Calculated properties

monoclinic ordered BaIn0.5Al1.5 (space group Cm); PBEsol (remark: without LO-TO splitting); highest Γ-point phonon frequency: 273 cm⁻¹
amorphous Si61H34C5 at 2.059 g/cm³; r2SCAN+rVV10 (remark: a learned potential made the glass; the alloy has partly unmixed); harmonic lattice specific heat CV at 500 K: 1.05 J g⁻¹ K⁻¹; harmonic lattice specific heat CV at 600 K: 1.10 J g⁻¹ K⁻¹
ZrSiO4 (space group I41/amd), Be substituting for Si, 12.5% Be; PBEsol; calculated maximum gap around the Fermi energy: 4.421 eV; calculated energy gap between occupied and unoccupied states: 0.000 eV; vs observed: undoped ZrSiO4 (body-centred tetragonal, I41/amd): band gap = 6.5 eV (approximate experimental value)
AgIn2 (space group P4/nmm); r2SCAN; mean atomic volume: 22.8 Å³ per atom; vs observed: AgIn2 (I4/mcm): volume = 22.17 Å³/atom (diffraction)
Co4PtNi3 (space group C2/m), -1.5% biaxial strain in the (100) plane; PBEsol; net magnetization: 1.15 μB per atom
orthorhombic KZrVF7 (space group Pnna); r2SCAN+U and HSE06; highest infrared-active longitudinal optical mode frequency: 608 cm⁻¹
α-Al2O3 (space group R-3c); BLYP; rigidity modulus μ of the isotropic aggregate: 140 GPa; effective isotropic Young modulus Y: 347 GPa; ν (polycrystalline): 0.241; c11: 439 GPa; c12: 145 GPa; c13: 97.4 GPa; vs observed: shear modulus = 162 GPa (α (corundum), ceramic, 99.9% pure), Young's modulus = 390 GPa (99% Al2O3 ceramic), Poisson's ratio = 0.25 (ruby), C11 = 497 GPa (corundum, 298 K), C12 = 159 GPa (α (sapphire), single crystal), C13 = 111 GPa (trigonal, single crystal, 298 K, adiabatic)
hexagonal Cu4Sn2BiSb (space group P-6m2), superlattice period 1 + 1; PBEsol; electronic density of states near the Fermi level (within about 0.4 eV): 0.377 states/eV per atom
falottaite (MnC2O4·3H2O); HSE06; maximum absolute local magnetic moment on Mn (atomic-sphere integration): 4.27 Bohr magnetons
monoclinic Na3BS3 (space group C2/c); r2SCAN; C44: 11.8 GPa; C55: 16.6 GPa; C66: 17.1 GPa; C15: 6.4 GPa; C25: -0.1 GPa; C35: 2.6 GPa
tetragonal YTi2AlC (space group P4/mmm); PBEsol; mean atomic volume: 16.8 Å³ per atom
Ag2Mg2TeO6 (space group C2/m), at 300 K; r2SCAN; median mean free path of heat carriers: 60 nm; median vg of heat-carrying phonons: 3.6 km/s; median relaxation time of heat-carrying phonons: 21 ps